First-principles data

Calculations on cubic Pb2NbIrO6 [Fm-3m] with r2SCAN yield a V/N of 13.0 Å³/atom.

With r²SCAN+rVV10, we obtain for monoclinic Bi3AsS3 [P2_1/m] a V/N of 27.1 Å³/atom.

Calculations on orthorhombic LiFe2O2(BO3) [Pbam] with r²SCAN+U yield a V/N of 9.4 Å³/atom.

With SevenNet-0 (machine-learned potential), we obtain for rhombohedral LiLa2FeO6 [R-3] (-1.5% [0001] uniaxial strain) (remark: not the ground state) a V/N of 11.6 Å³/atom.

With rVV10, we obtain for monoclinic ordered Hf0.5Ti0.5Te2 [P2/m] (P = 3 GPa) a V/N of 27.5 Å³/atom.

Calculations on trigonal EuBr2·6H2O [P321] with r²SCAN+rVV10 yield a V/N of 11.1 Å³/atom.

In the lab, Al2Se3 (Cc) shows a volume of 24.63 Å³/atom (diffraction). With r2SCAN, we obtain for monoclinic Al2Se3 [Cc] a V/N of 25.2 Å³/atom.

With r2SCAN, we obtain for InRuSbO6 [P42nm] a V/N of 11.7 Å³/atom.

Calculations on triclinic ordered LiCaBr0.5Cl2.5 [P1] with AM05 yield a V/N of 23.7 Å³/atom.

With HSE06, we obtain for monoclinic Cd3SbBrCl2 [Pm] a V/N of 35.9 Å³/atom.

With r2SCAN, we obtain for orthorhombic NbVC [Cmmm] a V/N of 12.6 Å³/atom.

With PBEsol, we obtain for hexagonal UPd2Ga3 [P6/mmm] (remark: not the ground state) a V/N of 16.9 Å³/atom.

Calculations on orthorhombic CaPdZn [Pnma] with r2SCAN yield a V/N of 19.9 Å³/atom.

With MACE-MPA-0 (machine-learned potential), we obtain for Li2Ba2BiSb [Imma] a V/N of 32.0 Å³/atom.

With HSE06+D3, we obtain for tetragonal RbGaTe2 [I-42d] a V/N of 34.7 Å³/atom.

In the lab, CuSbS2 (Pnma) shows a volume of 20.70 Å³/atom (diffraction). Calculations on CuSbS2 [C2/c] with r²SCAN+rVV10 yield a V/N of 25.6 Å³/atom.

Calculations on MnCoGe [Pnma] with SevenNet-l3i5 (machine-learned potential) yield a V/N of 13.0 Å³/atom.

Calculations on BaMg6Sn6 [Immm] with r2SCAN yield a V/N of 25.7 Å³/atom.

Calculations on tetragonal Sc5Mg2Pd2Pt [P4/mbm] with r2SCAN yield a V/N of 20.9 Å³/atom.

With r²SCAN+D4, we obtain for LaFe4Sb12 [Im-3] a V/N of 22.4 Å³/atom.

Calculations on monoclinic MnHf2S4 [C2/m] with r2SCAN yield a V/N of 19.2 Å³/atom.

Calculations on Rb3TaSeTe3 [Cmc21] (Cm order with 40% unlike pairs) with HSE06 yield a V/N of 42.8 Å³/atom.

Calculations on orthorhombic BaPd2Ga [Pmmn] with r2SCAN yield a V/N of 23.6 Å³/atom.

With r2SCAN, we obtain for monoclinic Y2TeSeF2 [C2/m] a V/N of 22.8 Å³/atom.

Measurements on C2H6Cl4STe (P21/c) find a volume of 16.44 Å³/atom (120 K, diffraction). With r²SCAN+rVV10, we obtain for C2H6Cl4STe [P21/c] a V/N of 16.2 Å³/atom.

With r2SCAN, we obtain for monoclinic Ag2ZnSnSTe3 [Cm] ((001) biaxial strain, ε = +1%) a V/N of 29.8 Å³/atom.

Calculations on monoclinic Ir5RhSi4 [C2/m] ((001) biaxial strain, ε = +3.6%) with r2SCAN yield a V/N of 14.8 Å³/atom.

With r2SCAN, we obtain for rhombohedral Cd2ZnPuO6 [R3] a V/N of 12.7 Å³/atom.

Calculations on tetragonal Ta2MoNi [P4/mmm] with MACE-MPA-0 (machine-learned potential) yield a V/N of 15.7 Å³/atom.

With r2SCAN, we obtain for a randomly mixed alloy of GaN0.933P0.067 [P6_3mc] a V/N of 11.9 Å³/atom.

Calculations on tetragonal ordered Hf0.5Ti0.5N [I4_1/amd] with PBEsol yield a V/N of 10.5 Å³/atom.

Calculations on monoclinic In4NP2As [Pm] ((100) biaxial strain, ε = -2%) with PET-OMat-S (machine-learned potential) yield a V/N of 23.5 Å³/atom.